Simulation summary

* hexagonal AlB2 in P6/mmm, #191, +1.2% [11-20] uniaxial strain: hybrid DFT (HSE06) (remark: without LO-TO splitting) highest-frequency Γ mode without LO–TO splitting 1010 cm^-1; vs observed: unstrained AlB2 (hexagonal AlB2-type, P6/mmm): highest zone-centre phonon = 980 cm⁻¹ (Raman scattering)